* CGa$_{2}$NTi$_{4}$ (P$\bar{3}$m1): r2SCAN average atomic basin volume of titanium from Bader analysis 9.7 Å^3, average atomic basin volume of gallium from Bader analysis 21.5 Å^3, average atomic basin volume of carbon from Bader analysis 12.8 Å^3, average atomic basin volume of nitrogen from Bader analysis 11.6 Å^3
* spinel magnesium indium sulfide, electron carriers: HSE06 with spin–orbit coupling S (300 K, doping 1e+18 cm⁻³) -467 μV K⁻¹, S (300 K, doping 1e+19 cm⁻³) -273 μV K⁻¹, S (300 K, doping 1e+20 cm⁻³) -105 μV K⁻¹, S (300 K, doping 1e+21 cm⁻³) -28 μV K⁻¹
* BiInS$_{4}$Zn (Imma), calculated at 300 K: r2SCAN lattice contribution to the thermal conductivity along a within one grain of size 100 nm 1.7 W/m-K, b-axis κ$_{ph}$ within one 100 nm crystallite 1.5 W/m-K, grain-interior phonon thermal conductivity parallel to c at 100 nm grain size 1.4 W/m-K
* La5Sn3C (P63/mcm): r2SCAN worst-axis ρ$_{0λ}$ 106 ×10⁻¹⁶ Ω m², degree of spin polarization of the current -76 %
* Ga$_{3}$Ti$_{4}$Zn (Fmmm): r2SCAN bulk elastic modulus 127 GPa
* europium (Im$\bar{3}$m): vdW-DF3-opt2 spin magnetic moment μ$_{S}$ on the europium atom 7.02 Bohr magnetons [experimental value: Eu (phase not stated): ordered moment 5.9 μB (for Eu, 4.2 K, neutron diffraction)]
* BiSc4TeSe2 (P2/m): r2SCAN N(E$_{F}$) including spin-orbit coupling 0.52 per eV per atom
* Na5Hf2F13 (C2/m), F vacancy, site 8j at 0.13 0.27 0.93: HSE06 (remark: further charges may be stable) ε(+1/0) − E$_{v}$ 7.50 eV, E$_{c}$ − ε(+1/0) 1.52 eV, ε(0/-1) − E$_{v}$ 8.45 eV, E$_{c}$ − ε(0/-1) 0.58 eV
* RbSe$_{2}$Sm (R$\bar{3}$m): r2SCAN+rVV10 mean atomic volume 31 Å3/atom [experimental value: volume 31.26 Å³/atom (153 K, diffraction)]
* C$_{18}$H$_{20}$Au$_{2}$N$_{8}$ (P$\bar{1}$): r2SCAN+rVV10 shifted to the HSE06 gap refractive index for 589 nm light polarised at an angle of 24° to the b-axis 1.67, n(589 nm) at 40° from the a axis 1.93, refractive index at 40° from [001] at a wavelength of 589 nm 2.01
* MnZr$_{5}$ (Cmmm): r2SCAN electronic density of states at the Fermi level N(E$_{F}$) 0.60 per eV per atom
* Ca$_{2}$FeO$_{8}$Ta$_{2}$ (C2/c): r2SCAN+U computed direct-gap volume deformation potential a$_{V}$ 2.84 eV, d ln M/d ln V -0.01, bulk modulus 99.2 GPa
* Ba$_{2}$Nb$_{2}$O$_{7}$ (Cmc2$_{1}$), substitutional N on the O site (NO), Wyck. 4a, frac. coords. 0 0.15 0.98: HSE06 ε(+3/+2) − E$_{v}$ 1.20 eV, E$_{c}$ − ε(+3/+2) 3.06 eV, ε(0/-1) − E$_{v}$ 1.88 eV, E$_{c}$ − ε(0/-1) 2.38 eV
* ZrO2 (P21/c), Ni migration by the interstitial mechanism, monoclinic, charge 0: HSE06 migration barrier within the (1 0 0) plane 1.64 eV
* AuGaS$_{2}$ (I$\bar{4}$2d): PBEsol formation energy per atom -0.4 eV atom⁻¹
* CsGeORbS$_{2}$ (C2/m): HSE06 computed electronic band gap 4.1 eV
* Fe$_{2}$InPt$_{8}$ (C2/m): r2SCAN orbital-resolved DOS at E$_{F}$ for Fe 3d (eV⁻¹ per Fe atom) 0.69, orbital-resolved DOS at E$_{F}$ for Pt 5d (eV⁻¹ per Pt atom) 0.56, orbital-resolved DOS at E$_{F}$ for In 5s (eV⁻¹ per In atom) 0.046, orbital-resolved DOS at E$_{F}$ for In 5p (eV⁻¹ per In atom) 0.23
* Ba$_{3}$SeSi$_{4}$ (Pnma): HSE06 computed electronic band gap 1.8 eV
* BiSSc$_{2}$ (R$\bar{3}$m): r2SCAN spectral reflectance R(λ) at 450 nm 45 %, spectral reflectance R(λ) at 550 nm 46 %, spectral reflectance R(λ) at 633 nm 46 %, spectral reflectance R(λ) at 650 nm 46 %
* rubidium metatitanate (Cmce): r2SCAN m$_{e}$* along a 1.0 m_e, c-axis electron effective mass 6.4 m_e, electron mass parallel to the b-axis 39 m_e
* non-crystalline Si$_{0.2}$Te$_{0.27}$S$_{0.53}$: r2SCAN+rVV10 (remark: a learned potential made the glass; its conductivities tend to be high) minimum thermal conductivity at 300 K (Cahill-Pohl model) 0.28 W/m-K, Cahill–Pohl κ$_{min}$ in the high-temperature limit 0.28 W/m-K, longitudinal sound speed c$_{L}$ 2.38 km/s, shear sound velocity 1.27 km/s
* NiRuF5 (C2/c): r2SCAN+U V$_{zz}$(Ni) -4.33 ×10²¹ V/m², Ni quadrupolar asymmetry parameter η$_{Q}$ 0.31, Ni quadrupolar coupling magnitude 17.0 MHz, highest pure quadrupole resonance frequency of nickel 8.61 MHz, V$_{zz}$(Ru) -12.6 ×10²¹ V/m², Ru quadrupolar asymmetry parameter η$_{Q}$ 0.38
* Al$_{5}$HfRh$_{6}$ (Cmmm): r2SCAN color coordinate L* 72, CIELAB a* (+ red, − green) 1, color parameter b* 3, chroma C* 3
* monoclinic cadmium hydroxide: r2SCAN (remark: signs depend on the cell's orientation) piezoelectric constant d11 -10.9 pC/N, piezoelectric constant d12 -1.8 pC/N, piezoelectric constant d13 8.5 pC/N, piezoelectric constant d15 8.9 pC/N, piezoelectric constant d24 -6.9 pC/N, piezoelectric constant d26 -23.4 pC/N